Calculated properties

## Y8CoAl3 in P6_3mc
DFT (r2SCAN) results
bulk modulus B0: 55 GPa

## NaMnVO4 in Pnma
r2SCAN+U results
bulk modulus B0: 86 GPa

## Sr2MgH6 in P-3m1
DFT (r2SCAN) results
bulk modulus B0: 47 GPa

## nickel(II) orthosilicate (Ni2SiO4) in Fd-3m
r2SCAN+U, Reuss's bound at 300 K results
bulk modulus B0: 216 GPa
experimental value: bulk modulus 233 GPa (single crystal, single-crystal X-ray compression)

## Li2Th(AsO4)2 in P2_1/c
DFT (r2SCAN) results
bulk modulus B0: 67 GPa

## C15 TaV2
r2SCAN+D4 results
bulk modulus B0: 211 GPa
experimental value: bulk modulus 200 GPa (C15, at low temperatures)

## NbVO5 in P4/nmm
DFT (r2SCAN) results
bulk modulus B0: 94 GPa

## NaNi2IO6 in R3
r2SCAN+U results
bulk modulus B0: 127 GPa

## Sr2InGaSe5 in Cmc2_1
r2SCAN+rVV10 results
bulk modulus B0: 45 GPa

## Sr3BiN in Pm-3m
r2SCAN+rVV10 results
bulk modulus B0: 49 GPa

## RuRhPt2 in R3m
DFT (r2SCAN) results
bulk modulus B0: 284 GPa

## YbCoIn5 in P4/mmm
DFT (r2SCAN) results
bulk modulus B0: 65 GPa